Simulation summary

Ba11Mn24GeSb24 in Imm2, element: Ge; a learned potential, harmonic, at constant volume, without any electrons' part, on a structure that the potential relaxed and DFT didn't; harmonic heat capacity at 298 K by a learned potential 1452 J/(mol K)
NpIr3B2 in P6/mmm; r2SCAN; energy above hull 0.0 meV/atom; cohesive energy 7.02 eV/atom; states at Fermi level 0.35 per eV per atom; unenhanced Sommerfeld coefficient 4.98 mJ/(mol K²); density 17.09 g/cm³; formation energy with spin-orbit coupling -0.638 eV/atom
ordered Hf0.5Ti0.5F3 in R-3m; r²SCAN+U; vibrational entropy (50 K) 13.6 J/(mol K); vibrational entropy (100 K) 38.4 J/(mol K); vibrational entropy (200 K) 80.8 J/(mol K); vibrational entropy (298 K) 112.8 J/(mol K); vibrational entropy (600 K) 176.4 J/(mol K); vibrational entropy (1000 K) 226.0 J/(mol K)
pyrite-type RuTe2; r2SCAN; vibrational entropy (50 K) 7.2 J/(mol K); vibrational entropy (100 K) 30.0 J/(mol K); vibrational entropy (200 K) 70.5 J/(mol K); vibrational entropy (298 K) 97.8 J/(mol K); vibrational entropy (600 K) 148.8 J/(mol K); vibrational entropy (1000 K) 186.6 J/(mol K); vs experiment: standard entropy = 94.95 J/(mol K) (powder, 298.15 K, adiabatic calorimetry)
Ba3Sc4O9 in R-3; r2SCAN; isochoric heat capacity (50 K) 62 J/(mol K); isochoric heat capacity (100 K) 152 J/(mol K); isochoric heat capacity (200 K) 272 J/(mol K); isochoric heat capacity (298 K) 328 J/(mol K); isochoric heat capacity (600 K) 378 J/(mol K); isochoric heat capacity (1000 K) 390 J/(mol K)
RuAl2 in I4/mmm, (001) surface, 4.2 Å film; PBEsol+DMFT; electronic heat capacity coefficient γ 10.485 mJ/(mol K²)
PdAuZnAl in F-43m; r2SCAN; energy above hull 55 meV/atom; cohesive energy 3.67 eV/atom; states at Fermi level 0.26 per eV per atom; unenhanced Sommerfeld coefficient 2.48 mJ/(mol K²); density 11.06 g/cm³; formation energy with spin-orbit coupling -0.535 eV/atom
Hf2Ta5Fe6 in R-3m; r2SCAN; energy above hull 55 meV/atom; cohesive energy 6.29 eV/atom; states at Fermi level 0.77 per eV per atom; unenhanced Sommerfeld coefficient 23.7 mJ/(mol K²); density 13.39 g/cm³; formation energy with spin-orbit coupling -0.102 eV/atom
TiAgPtAl in I-4m2; PBEsol+DMFT; electronic heat capacity coefficient γ 4.660 mJ/(mol K²)
Rb2CuBr3Cl in Amm2, on the lattice of Rb2AgBr3Cl; PBEsol+DMFT; electronic heat capacity coefficient γ 12.341 mJ/(mol K²)
marinite Li2Mn(SO4)2; r²SCAN+U; isochoric heat capacity (50 K) 35 J/(mol K); isochoric heat capacity (100 K) 91 J/(mol K); isochoric heat capacity (200 K) 165 J/(mol K); isochoric heat capacity (298 K) 212 J/(mol K); isochoric heat capacity (600 K) 280 J/(mol K); isochoric heat capacity (1000 K) 306 J/(mol K)
La6FeAg2 in P21/c; r2SCAN; energy above hull 97 meV/atom; cohesive energy 3.80 eV/atom; states at Fermi level 1.07 per eV per atom; unenhanced Sommerfeld coefficient 22.77 mJ/(mol K²); density 6.49 g/cm³
Ba4LaSe5 in I4/mmm; r²SCAN+rVV10; energy above hull 41 meV/atom; cohesive energy 4.99 eV/atom; states at Fermi level 0.24 per eV per atom; unenhanced Sommerfeld coefficient 5.6 mJ/(mol K²); density 5.27 g/cm³
Mg2Ag2Au3 in C2/m; r2SCAN; energy above hull 53 meV/atom; cohesive energy 3.10 eV/atom; states at Fermi level 0.25 per eV per atom; unenhanced Sommerfeld coefficient 4.13 mJ/(mol K²); density 11.61 g/cm³; formation energy with spin-orbit coupling -0.335 eV/atom
GaF3 in Cmcm; r2SCAN; vibrational entropy (50 K) 4.8 J/(mol K); vibrational entropy (100 K) 20.4 J/(mol K); vibrational entropy (200 K) 56.0 J/(mol K); vibrational entropy (298 K) 85.2 J/(mol K); vibrational entropy (600 K) 147.2 J/(mol K); vibrational entropy (1000 K) 196.4 J/(mol K); vs experiment: GaF3 (R-3c): standard entropy = 96 J/(mol K) (298 K)
CaIn2Sn in P4/mmm; r2SCAN; energy above hull 39 meV/atom; cohesive energy 2.94 eV/atom; states at Fermi level 0.44 per eV per atom; unenhanced Sommerfeld coefficient 4.12 mJ/(mol K²); density 6.19 g/cm³; formation energy with spin-orbit coupling -0.408 eV/atom